Calculated properties

## Ti$_{4}$N$_{4}$Cl$_{3}$Br in Fmm2, orthorhombic, freestanding sheet, 1 layer
PET-OMat-S+D3(BJ) (machine-learned potential) results
cleaving energy: 0.27 J/m²

## HfSeTe in P3m1, trigonal, freestanding sheet, 2 layers
rev-vdW-DF2 results
cleaving energy: 0.37 J/m²

## ScBe in Cmcm
r²SCAN results
computed energy band gap: 0.00 eV

## Rb2Se3 in Cmc21
r²SCAN results
V/N: 34.5 Å³/atom
observed: volume 34.02 Å³/atom (diffraction)

## cesium bismuth molybdenum oxide CsBiMo$_{2}$O$_{8}$ in P$\bar{3}$m1, trigonal
r²SCAN results
formation energy: -2.03 eV per atom

## Sb$_{2}$OSe$_{2}$ in P2$_{1}$/m, monoclinic
vdW-DF-cx results
volumetric mass density: 6.15 g/cc
DOS at the Fermi level: 0.02 per eV per atom

## molybdenum oxide Mo$_{3}$O$_{7}$ in I$\bar{4}$m2, tetragonal
PBEsol results
computed energy band gap: 0.00 eV

## zinc blende AlP in F$\bar{4}$3m, cubic
PBE results
incompressibility: 83 GPa
observed: bulk modulus 95 GPa

## orthorhombic CsSnBr$_{3}$
PBE results
formation energy: -1.25 eV per atom

## Cr$_{2}$TeO$_{5}$ in P2$_{1}$/m, monoclinic
r2SCAN+U results
computed minimum direct band gap: 2.21 eV

## bismuth vanadium selenide BiVSe$_{4}$ in P2$_{1}$/m, monoclinic, started as P21/m
PBE+D3(BJ) results
total energy with respect to the Cmcm structure: -10.06 meV/atom

## Na$_{4}$MnTe$_{2}$Cl$_{2}$ in I4/mmm, tetragonal
PBE results
remark: not the ground state
largest atomic spin magnetic moment: 4.410 Bohr magnetons

## CdGeI$_{4}$ in Pm, monoclinic, freestanding sheet, 2 layers
PBE+D3(BJ) results
cleaving energy: 0.22 J/m²

## B2 MnRh
r²SCAN results
remark: the magnetic order is undecided
largest atom-resolved magnetic moment: 3.89 Bohr magnetons
saturation magnetization: 0.00 T
magnitude of the spin polarisation of the Fermi-level density of states: 0.0 %
E(lowest non-FM order) − E(FM): -0.6 meV per magnetic atom
observed: MnRh (tetragonal CuAu (L1_0) type, P4/mmm): ordered moment 2.3 μB (for Mn, 77 K, neutron diffraction)

## Ba-Au-Bi compound Ba$_{2}$AuBi in Fm$\bar{3}$m, cubic
r²SCAN results
volumetric mass density: 7.76 g/cc
cohesive energy: 3.48 eV per atom

## Sc2InN3 in I4/mmm, +0.75% biaxial strain in the (001) plane
PBEsol results
remark: doubtful
effective mass of electrons: 0.29 m_0

## PdAs$_{2}$H in Pmna, orthorhombic
r²SCAN results
net spin moment: 0.00 Bohr magnetons per atom

## Ag3VO4 in I-42m
r²SCAN results
formation energy: -1.23 eV per atom

## InBH$_{4}$ in F$\bar{4}$3m, cubic
r2SCAN+rVV10 results
computed energy band gap: 3.21 eV

## K3OI in Pm-3m
r2SCAN+rVV10 results
volumetric mass density: 2.99 g/cc
energy above the convex hull of competing phases: -4 meV/atom
cohesive energy: 2.85 eV per atom

## NbSiSb in Pnma
r²SCAN results
volumetric mass density: 7.30 g/cc
energy above the convex hull of competing phases: 73 meV/atom
cohesive energy: 4.94 eV per atom
DOS at the Fermi level: 0.16 per eV per atom

## CaGaC in P4/nmm
BLYP results
V/N: 18.9 Å³/atom

## rubidium lead fluoride Rb$_{2}$PbF$_{6}$ in Fm$\bar{3}$m, cubic
r2SCAN+rVV10 results
volumetric mass density: 5.00 g/cc

## PbZn$_{2}$PI$_{3}$ in Pm, monoclinic
r2SCAN+rVV10 results
computed energy band gap: 1.81 eV

## europium magnesium fluoride EuMg$_{2}$F$_{6}$ in P4/mmm, tetragonal
r²SCAN results
formation energy: -3.88 eV per atom

## Ba-Eu-Cd compound BaEuCd$_{2}$ in Fm$\bar{3}$m, cubic
r²SCAN results
largest atom-resolved magnetic moment: 7.02 Bohr magnetons
saturation magnetization: 0.00 T
magnitude of the spin polarisation of the Fermi-level density of states: 0.0 %
E(lowest non-FM order) − E(FM): -31.4 meV per magnetic atom

## NiGeS in P2$_{1}$3, cubic
r²SCAN results
volumetric mass density: 6.11 g/cc
cohesive energy: 4.22 eV per atom

## Cd3TiO5 in P3m1
HSE06 results
V/N: 12.6 Å³/atom

## cementite-type Cr$_{3}$C
r²SCAN results
net spin moment: 0.01 Bohr magnetons per atom

## Zr-Ni-Al compound ZrNi$_{2}$Al$_{3}$ in P6/mmm, hexagonal
r²SCAN results
computed energy band gap: 0.00 eV

## Na$_{2}$SiO$_{3}$ in Cmc2$_{1}$, orthorhombic
r²SCAN results
ε$_{inf}$: 2.34

## lithium calcium chloride LiCaCl$_{3}$ in R3c, rhombohedral
r2SCAN+rVV10 results
formation energy: -2.52 eV per atom